CaCN₂ [No. 166]
functional: an estimate of Eu²⁺'s light (r²SCAN+U ΔSCF and a learned potential's force constants, scaled to measurement)
estimated Eu²⁺ 5d–4f emission energy: 2.23 eV